Task: estimate the QSGW result for AlSiO3 (space group P-31m) ((0001)-plane biaxial strain: +0.5%).
Answer: theoretical bandgap 9.01 eV

Task: estimate the optB88-vdW result for PtSnSeS2 (space group C2/m).
Answer: theoretical bandgap 0.81 eV

Q: What does HISS give for C10H3Br2Cl2IN2 (space group P1)?
A: The theoretical bandgap is 4.49 eV.

Task: estimate the optB86b-vdW result for Hf3Nb3GeSi2 (space group P-62m).
Answer: theoretical bandgap 0.00 eV

Task: estimate the optB86b-vdW result for BiAlO3 (space group Pbam).
Answer: theoretical bandgap 2.05 eV

Task: estimate the HSE06 result for Ru2SrS4O2 (space group C2).
Answer: theoretical bandgap 0.00 eV

Q: What does HSE06 give for InGaS2 (space group I4/mcm)?
A: The theoretical bandgap is 0.49 eV.

Q: What does evGW@r2SCAN give for Mg6SSe5 (space group C2/m)?
A: The theoretical bandgap is 3.58 eV.

Q: What does PBEsol give for Bi2Ba2O7 (space group Imma)?
A: The theoretical bandgap is 0.18 eV.

Task: estimate the r2SCAN+rVV10 result for RbBiS2 (space group R-3m).
Answer: theoretical bandgap 1.69 eV
Measurements on it find a band gap of 1.36 eV (300 K, thermal gap).

Q: What does HSE06 give for a random alloy of ZnTe1−xSex (x = 0.244) (space group F-43m)?
A: The theoretical bandgap is 2.16 eV.

Q: What does HSE06 give for Hf4C2AsTe (space group P-6m2)?
A: The theoretical bandgap is 0.00 eV.

Q: What does PBEsol give for a (010)-oriented surface of AgScF4 (space group P21/c) (10.3 Å slab)?
A: The theoretical bandgap is 2.34 eV.

Q: What does HSE06 give for Be4CsP3 (space group P4/mmm) (uniaxial strain ∥ [100]: +1%)?
A: The theoretical bandgap is 1.52 eV.

Task: estimate the evGW@r2SCAN result for PbSn4O9 (space group C2).
Answer: theoretical bandgap 4.67 eV

Q: What does r2SCAN give for Pd4CaB (space group Pnma)?
A: The theoretical bandgap is 0.00 eV.